{"compound": "Rb4SSe", "space_group": "P4/mmm", "method": "hybrid DFT (HSE06)", "V/N [Å^3/atom]": 41.5}
{"compound": "CuMg2InSe4", "space_group": "Cm", "method": "r²SCAN+rVV10", "V/N [Å^3/atom]": 25.1}
{"compound": "LiFePb2O6", "space_group": "R3", "method": "DFT (r2SCAN)", "V/N [Å^3/atom]": 11.4}
{"compound": "Hf3PdCoCuAl3", "space_group": "P-6", "method": "MACE-MPA-0 (machine-learned potential)", "V/N [Å^3/atom]": 16.4}
{"compound": "P2Te5", "space_group": "Fdd2", "method": "DFT-PBEsol", "V/N [Å^3/atom]": 36.1}
{"compound": "GaAl4As2P3", "space_group": "I-4m2", "method": "TPSS", "V/N [Å^3/atom]": 21.7}
{"compound": "Zr6PtBi2", "space_group": "P-62m", "method": "DFT (r2SCAN)", "V/N [Å^3/atom]": 22.8}
{"compound": "alpha-germanium selenide", "space_group": "Pnma", "method": "optB86b-vdW", "V/N [Å^3/atom]": 23.3, "experiment": "volume = 22.91 Å³/atom (diffraction)"}